First-principles data

Within r2SCAN, Pd3Cu4 (R-3m, no. 166) is found to have a ΔE_f of -0.09 eV atom⁻¹.
ScSeS (C2/m) was studied in r2SCAN, where its bulk modulus K equals 46 GPa.
Within r2SCAN, Mg2Hf3Zr2 (Cmmm, no. 65) is found to have a L* of 83, an a* value of 1, a yellowness (b*) of 4 and a colour coordinate C* (CIELAB) of 4.
Within r2SCAN, BaAuInGe2 (I4mm, no. 107) is found to have a bulk modulus K of 63 GPa.
A random alloy of Sc2Ge1.8Si0.2O7 (C2/m) was studied in HSE06, where its energy gap to the conduction band edge at the zone-boundary point k = (0, 1, 0) equals 6.50 eV.
BiZn2ScO6 (R3) (at 600 K) was studied in r2SCAN, where its cubic anharmonic force as a percentage of the harmonic force at classical thermal displacements equals 24, its four-phonon scattering as a percentage of all scattering of heat-carrying phonons equals 29 and its percentage of lattice thermal conductivity from wave-like tunnelling equals 34.
Hg3Bi4Sb2 (P-1, no. 2) was studied in r2SCAN+rVV10, where its Sb 5s PDOS per atom integrated over occupied states equals 1.8, its band center ε_5s − E_F of occupied Sb states equals -9.20 eV, its Sb 5p PDOS per atom integrated over occupied states equals 3.4 and its band center ε_5p − E_F of occupied Sb states equals -3.00 eV.
Within r2SCAN, Rh2InSn (I4/mmm, no. 139) is found to have an unscreened Drude plasma frequency ħω_p of 5.62 eV, a minimum unscreened plasma energy over polarizations of 4.65 eV, a lowest plasmon frequency of 15.97 eV, a total solar absorptance of an opaque surface of 43 %, a daylight transmission at 10 nm thickness of 27 % and a width of the hyperbolic region of 0.00 eV.
Within r2SCAN+rVV10 with HSE06 band edges, PtAl(100)/InNbO4(11-1) (remark: this method failed a lab check: a barrier's change between two metals on one substrate) is found to have an n-type Schottky barrier height of 1.59 eV and a p-type Schottky barrier height of 3.28 eV.
Within r2SCANh, sodium niobate (R-3c, no. 167) is found to have a ΔE_f of -2.74 eV atom⁻¹. As measured, NaNbO3 (Pbcm) has a formation enthalpy of -1315.9 kJ/mol (298 K).
hedenbergite (CaFeSi2O6) was studied in r2SCAN+U, where its B/G equals 2.28, its speed of sound (longitudinal) equals 7.12 km s⁻¹, its sound velocity v_T (shear mode) equals 3.74 km s⁻¹, its mean sound velocity v_m equals 4.19 km s⁻¹, its Debye temp. equals 555 K and its minimum lattice contribution to the thermal conductivity equals 1.6 W/m-K.
Ga2SnGeS6 (Fdd2, no. 43) was studied in BEEF-vdW, where its ΔE_f equals -0.52 eV atom⁻¹.
HfZn (P4/nmm) was studied in HSE06 (remark: without LO-TO splitting), where its ω_max(Γ) equals 172 cm-1.
La8S (P-62m, no. 189) was studied in r2SCAN, where its total magnetic moment per atom equals 0.00 μB/atom.
La6CoSn2 (P-62m, no. 189) (under biaxial strain of +0.75% in the (0001) plane) was studied in r2SCAN, where its average volume per atom equals 31.1 A^3/atom.
Within r2SCAN, lithium nitridotungstate (P4_2/nmc, no. 137) is found to have an rms displacement of Li along c at 298 K of 0.100 Å, an rms vibrational amplitude of lithium in a direction perpendicular to c at 298 K of 0.099 Å, an rms displacement of W along c at 298 K of 0.056 Å, an rms vibrational amplitude of tungsten in a direction perpendicular to c at 298 K of 0.053 Å, an rms displacement of N along c at 298 K of 0.076 Å and an rms vibrational amplitude of nitrogen in a direction perpendicular to c at 298 K of 0.074 Å.
Within r2SCAN, strontium carbide-I is found to have an average volume per atom of 19.1 A^3/atom. Measurements on SrC2 (I4/mmm) find a volume of 19.09 Å³/atom (diffraction).
Within r2SCAN, NbRhGe (F-43m) is found to have a stiffness matrix element C11 of 265 GPa, a stiffness matrix element C12 of 152 GPa and a stiffness matrix element C44 of 94.7 GPa.
a-HfSiO4 covered by crystalline W3YN4, interfacial oxygen 2 nm⁻² was studied in r2SCAN with HSE06 band edges (remark: a learned potential made the glass; doubtful), where its p-type Schottky barrier height equals 3.538 eV.
Within r2SCAN with HSE06 band edges, an Er-for-Ga substitution in quartz-type gallium arsenate (in the growth limit that most favours this defect) is found to have a defect formation energy at the valence band maximum (q = +1) of 0.46 eV and a defect formation energy at the valence band maximum (q = 0) of 1.74 eV.
Y4Rh9Ga5 (R-3m, no. 166) was studied in r2SCAN, where its free-carrier plasma frequency equals 3.13 eV, its root-mean-square Fermi velocity equals 3.53 ×10⁵ m/s, its figure of merit ρ_0λ equals 20.2 ×10⁻¹⁶ Ω m², its ħω_p,min equals 2.13 eV, its ħω_p (max) equals 4.50 eV and its ρλ along the most favorable axis equals 11.5 ×10⁻¹⁶ Ω m².
Within r2SCAN, Sr3In4Sn2 (C2/m) is found to have an absorption cross section per unit volume of a small sphere in water from 400 to 700 nm of 13 μm²/μm³ and an absorption cross section per unit volume of a small sphere in water from 700 to 1350 nm of 2.6 μm²/μm³.
Within r2SCAN, Eu3Ir4Ge4 (I-43m, no. 217) is found to have a calculated band gap including spin-orbit coupling of 0.00 eV.
Na3AlP2 (Ibam) was studied in r2SCAN, where its Al 3p PDOS per atom integrated over occupied states equals 1.9, its P 3p PDOS per atom integrated over occupied states equals 4.4 and its barycentre of the filled part of the P 3p band referenced to the valence band edge E_v equals -1.58 eV.